At the GGA-PBEsol level, TiSSe (I212121) shows an average volume per atom of 25.6 Å^3/atom.
At the GGA-PBEsol level, MnFe2CoNi (Fmm2) (+1% uniaxial strain along [010]) shows an average volume per atom of 10.7 Å^3/atom.
According to EAM (force field), Ag (#229) (+2.4% strain applied along the [001] axis) has an average volume per atom of 17.2 Å^3/atom. Measurements on unstrained Ag (Fm-3m) find a volume of 16.87 Å³/atom (diffraction).
According to rSCAN, RbAgC₂ (#123) has an average volume per atom of 26.7 Å^3/atom.
At the HSE level, TiNbC (P-3m1) (2 + 2 superlattice) shows an average volume per atom of 13.5 Å^3/atom.
According to DFT-LDA, RhTeS₂ (#12) (+2.4% (001) biaxial strain) has an average volume per atom of 21.0 Å^3/atom.
At the r2SCAN+rVV10 level, HgIn₂Te₃Se (#19) (nonmagnetic calculation) shows an average volume per atom of 33.6 Å^3/atom.
At the AM05 level, LaZrCu₂Sb₂ (#164) shows an average volume per atom of 21.1 Å^3/atom.